DFT results

With HSE06, we obtain for 4H-germanium (+3% [0001] uniaxial strain, lateral dimensions fixed) a calculated smallest direct gap of 0.177 eV.
Calculations on Cu on the Ga site (CuGa) in zincblende gallium arsenide with r2SCAN with HSE06 band edges (remark: further charges may be stable) yield a unpaired electrons (charge 0) of 0.00, a unpaired electrons (charge -1) of 1 and a unpaired electrons (charge -2) of 0.00.
Calculations on LaScO2Te (Cmcm) with r²SCAN (remark: elastically unstable) yield an elastic constant (C44) of 0.6 GPa, an elastic constant (C55) of 64.6 GPa and an elastic constant (C66) of -9.7 GPa.
With r2SCAN+SOC, we obtain for PtSi3P2 (P1, #1) (remark: The undoped crystal's own electrons and holes change the coefficient by 10 μV/K or more up to 10¹⁹ per cm³ at 900 K, and the second set's often at heavier doping and lower temperature too. Those values hang on the gap, and on giving electrons and holes the same relaxation time. r2SCAN usually makes a gap too narrow. HSE06 gives these bands a gap of 1.00 eV) a undoped Seebeck coefficient (best conducting, 600 K) of -420 μV/K, a undoped Seebeck coefficient (best conducting, 900 K) of -312 μV/K, a undoped Seebeck coefficient (second, 600 K) of 68 μV/K, a undoped Seebeck coefficient (third, 600 K) of 162 μV/K and a undoped Seebeck coefficient (third, 900 K) of -140 μV/K.
With r2SCAN+U+rVV10, we obtain for MnPuCl6 (C2/m) a hole mass (at 5° from [101]) of 1.4 m_e, a hole mass (at 5° from [10−1]) of 7.6 m_e and a hole mass (along b) of 12 m_e.
Calculations on CaPb2SnS4 (P2/m) with r2SCAN+rVV10 yield an energy above hull of 37 meV/atom, a cohesive energy of 4.07 eV/atom, a density of 5.83 g/cm³ and a formation energy with spin-orbit coupling of -0.988 eV/atom.
Calculations on WSBr (F-43m, #216) with r2SCAN+rVV10 yield a hole mass in the heaviest direction of 7.83 mₑ, a holes' distance to the next band at their edge of 0.00 eV, a holes' least distance to the next band, among the states near their edge of 0.00 eV and a distance from the holes' edge to the other spin's of 0.00 eV.
With HSE06, we obtain for Si on N's site in Ca(SCN)2 (C2/c) a transition level above valence band (+3/+2) of 0.77 eV, a transition level below conduction band (+3/+2) of 3.83 eV, a transition level above valence band (+2/+1) of 1.15 eV, a transition level below conduction band (+2/+1) of 3.45 eV, a transition level above valence band (+1/0) of 1.87 eV and a transition level below conduction band (+1/0) of 2.73 eV.
With r2SCAN+rVV10, we obtain for HfGeO4(001) [I4_1/a] on BaS(100) [Fm-3m] a work of separation of 0.751 J/m², a shortest distance across of 2.18 Å and an interface dipole of 1.26 eV.
With r²SCAN, we obtain for LiCmMo2O8 (I-4) a volume of 12.8 Å³ per atom.
With r2SCAN+U+rVV10, we obtain for Mn2(TeO3)Br2 (P2_1/m, #11) a hole mass (along b) of 1.5 m_e, a hole mass (at 10° from [101]) of 4.9 m_e and a hole mass (at 15° from [10−1]) of 13 m_e.
With r2SCAN+rVV10 and r2SCAN, we obtain for Ga2Te3 (I41md) (remark: signs depend on the cell's orientation) a piezoelectric stress coefficient (e15) of -0.08 C/m², a piezoelectric stress coefficient (e31) of -0.09 C/m² and a piezoelectric stress coefficient (e33) of 0.01 C/m².
Calculations on BaMg4In8 (I4/mmm) with r²SCAN yield a field gradient Vzz (Ba) of 1.80 ×10²¹ V/m², a field gradient's asymmetry (Ba) of 0.00, a quadrupole coupling size (Ba) of 10.3 MHz, a highest NQR line (Ba) of 5.13 MHz, a field gradient Vzz (Mg) of -0.28 ×10²¹ V/m² and a field gradient's asymmetry (Mg) of 0.27.
Calculations on AlNbO4 (aluminum niobate) (Pbcn, #60) with HSE06 yield a calculated least direct gap of 4.35 eV.
Calculations on Pd9PtBi2 (P4/mmm, #123) with r²SCAN yield a mean interband ε2 from 800 to 2500 nm of 64.
Calculations on Li2PbBeO4 (I-4) with r²SCAN yield a field gradient Vzz (O) of 11.5 ×10²¹ V/m², a field gradient's asymmetry (O) of 0.31, a quadrupole coupling size (O) of 7.11 MHz and a highest NQR line (O) of 2.10 MHz.
With r²SCAN, we obtain for Ca2LaPd9 (R-3m, #166) a formation energy of -0.67 eV per atom.
With r2SCAN+SOC, we obtain for C32H28CaO14PbS4 (C2/m, #12) a valence spin splitting of 0.00 meV, a valence spin splitting coefficient α of 0.00 eV Å, a conduction spin splitting of 0.00 meV and a conduction spin splitting coefficient α of 0.00 eV Å.
With r²SCAN, we obtain for Y2FeIrSi2 (P-4m2, #115) a net spin moment (with spin-orbit coupling) of 0.10 μB per formula unit.
With HSE06, we obtain for Sr3W2N6 (I4/mmm, #139) a calculated band gap of 0.00 eV.
With PBEsol, we obtain for Pb2TeS (P4/mmm) a volume of 29.9 Å³ per atom.
With rev-vdW-DF2, we obtain for 1T-WSe2 (P-3m1) a formation energy of -0.30 eV per atom. In the lab, WSe2 (P63/mmc) shows a formation enthalpy of -185.3 kJ/mol (298 K).
Calculations on Cu2ZnIrO6 (R3, #146) with r²SCAN yield a site moments (Ir) of 0.57 μB.
Calculations on Cs3YSc2Se6 (C2/m, #12) with r2SCAN+rVV10 yield a distance to the next valence band of 0.00 eV.